Compound; Symmetry; Case; Functional; Remark; Computed band-gap energy [eV]; observed
tetragonal AgCsBrCl; P4/nmm; -; DFT-HSE06; -; 3.16; -
orthorhombic Na2Cs3Br5; Immm; -; DFT-HSE06; -; 5.38; -
monoclinic PtNi2Te6; C2/m; -; DFT-HSE06; -; 0.00; -
Cd4SSeTe2; R3m; -; rMS-RPBEl; -; 0.37; -
orthorhombic VAg2Rb2Te4; C222; -; r2SCAN+rVV10; -; 0.00; -
triclinic calcium pyroniobate (Ca2Nb2O7); P-1; -; DFT-HSE06; -; 5.74; Ca2Nb2O7 (phase not stated): band gap = 4.3 eV (powder)
monoclinic KMnCmWO6; P2_1; -; DFT-HSE06; -; 3.09; -
monoclinic magnesium pyrovanadate (Mg2V2O7); C2/m; (100) plane strained biaxially by -1.5%, remaining dimensions unchanged; DFT-r2SCAN; -; 2.95; -
Li2NiCoF6; R3; -; DFT-HSE06; -; 5.18; -
tetragonal Rb2AsOF5; I4mm; (110)-plane biaxial strain: +0.5%; DFT-HSE06; -; 5.47; -
rhombohedral Tl3PS3; R3m; -; DFT-HSE06; -; 1.29; -
monoclinic CaBa2F8; Cm; -; DFT-HSE06; -; 3.03; -
rhombohedral NbCr3S8; R-3m; -; DFT-HSE06; -; 0.00; -
trigonal In2TeSe; P3m1; P3m1 ordered phase, 17% dissimilar pairs; rev-vdW-DF2; -; 0.00; -
monoclinic C14H17NO3S; P2_1; -; DFT-HSE06; -; 5.22; -
hexagonal GaInAg2O4; P-6m2; -; DFT-PBEsol; -; 0.36; -
chalcopyrite-type CuPN2; -; (100)-plane biaxial strain: +1.6%; QSGW; -; 3.90; -
hexagonal NaYO2; P6_3/mmc; -; PBE0; -; 4.03; -
cubic BiScSr2O6; Fm-3m; -; DFT-HSE06; -; 3.97; -
tetragonal tantalum monosulfide (TaS); I4_1md; -; vdW-DF3-opt2; -; 0.00; -
trigonal ErCaRbBr6; P-31c; -; r2SCAN+rVV10; 4f levels left out; 5.23; -
B3 magnesium selenide; -; -; DFT-HSE06; -; 3.67; band gap = 4.05 eV (zinc blende, 300 K)
tetragonal zircon bismuth orthovanadate; -; -; r2SCAN+rVV10; -; 2.83; -
orthorhombic Mn2LaGe2N; Cmmm; (001)-plane biaxial strain: +1%; HSE03; -; 0.00; -
monoclinic USr2K2O6; C2/m; -; DFT-r2SCAN; -; 2.63; -
C6H4O2NCl; P-1; -; DFT-HSE06; -; 4.08; -
ScInSi2O7; C2; -; DFT (LDA); -; 3.54; -
monoclinic Ba2O5Se; P2_1/c; -; DFT-r2SCAN; -; 2.31; -
monoclinic C2H8CdI2N4S2; P2_1/c; -; HSE06+D3; -; 4.35; optical gap = 3.83 eV (ultraviolet cut-off of the transmission spectrum)
orthorhombic Ag2AsS3; Imm2; -; HSEsol; doubtful: it relaxed to a cell whose proportions differ from the given one's by over 8%; 0.00; -
orthorhombic HgPbS2; Pmc2_1; -; DFT-HSE06; -; 1.98; -
dimorphite (tetraarsenic trisulfide); -; -; evGW0; -; 3.49; -